Calculated properties

BiNiYbF [#129] by r²SCAN -> volume 19 Å³ per atom
ScRb3F6 [#225] by HSE06 -> computed direct band gap 8.17 eV, D_calc 3.40 g cm⁻³, decomposition energy (negative if stable) 29 meV atom⁻¹
CuRu2Ti [#123] by PBEsol -> lowest zone-centre optic mode frequency (negative when imaginary) 65.33 cm^-1
Pd2SrAs2 [#69] by PBEsol -> volume 19 Å³ per atom
CdF2 [#225], constrained to the HgF2 lattice by PBE -> ε(0) 15 [lab value: unstrained CdF2 (Fm-3m): static permittivity 8.33 (300 K, 100 kHz to 10 MHz)]
Ti2VMnOs4 [I4/mmm] by r²SCAN -> max. atomic moment 3.43 Bohr magnetons, magnetic polarization J 0.38 T, absolute DOS spin polarization at EF 37 %, energy of the lowest non-ferromagnetic order relative to the ferromagnetic state 129 meV per magnetic atom
BeMg2La2Si3 [#38] by phonons alone in r²SCAN, at 300 K -> electronic mean free path ℓ at T = 300 K calculated with r²SCAN 8.2 nm
ZnCdGe2O6 [#146] by HSE06 -> computed bandgap energy 3.8 eV
AlMoSi [#153] by r²SCAN -> ΔEf -0.4 eV per atom
VO [Amm2] by r²SCAN+U -> energy of the lowest non-ferromagnetic order relative to the ferromagnetic state -450 meV per magnetic atom
Li2AlZn [Pmma], 2 + 2 superlattice by PBEsol -> Debye temperature (elastic) 500.8 K
AlBaGeH [#156], external pressure of 4 GPa by PBEsol -> relative volume change -6.979 %
Ti2YLaO6 [#123] by PBE (remark: doubtful: it includes the strain energy of another functional's geometry) -> ΔEf -3.0 eV per atom
Pt4Cu3Si [Im-3m] by r²SCAN -> net magnetic moment μ 0.0 μB/atom
hexagonal WC [#187], external pressure of 7.5 GPa by PBEsol -> volume 10 Å³ per atom [lab value: WC (P-6m2) at ambient pressure: volume 10.32 Å³/atom (diffraction)]
BOCl [#29], spin polarization neglected by r²SCAN+rVV10 -> computed bandgap energy 6.6 eV